Computed values

Compound	Space group	Method	Result	measured
tetragonal yttrium tin antimonide (Y4Sn2Sb)	No. 122	DFT-r2SCAN	Js 0.059 T; spin polarization of the density of states at the Fermi level 92 %	-
orthorhombic V-Au compound V15Au	No. 47	DFT-r2SCAN	Js 0.005 T; spin polarization of the density of states at the Fermi level 1 %	-
orthorhombic Na3PuO4(OH)2	No. 43	r²SCAN+U	Js 0.078 T	-
cubic Ti-Ru-Rh-Sn compound TiRuRhSn	No. 216	DFT-r2SCAN	Js 0.19 T; spin polarization of the density of states at the Fermi level 97 %	-
Cs3Sr(AsO4)2	C2/m	DFT-r2SCAN	Js 0.042 T	-
CeBr2	R3m	r²SCAN+rVV10	Js 0.24 T	-
tetragonal Fe-Mn-Al compound Fe2MnAl	No. 99	DFT-r2SCAN	Js 1.89 T; spin polarization of the density of states at the Fermi level -46 %	Fe2MnAl (Fm-3m): saturation moment per atom 0.395 μB (magnetization)
monoclinic silver vanadium chloride (Ag2VCl6)	No. 14	r²SCAN+U+rVV10	Js 0.061 T	-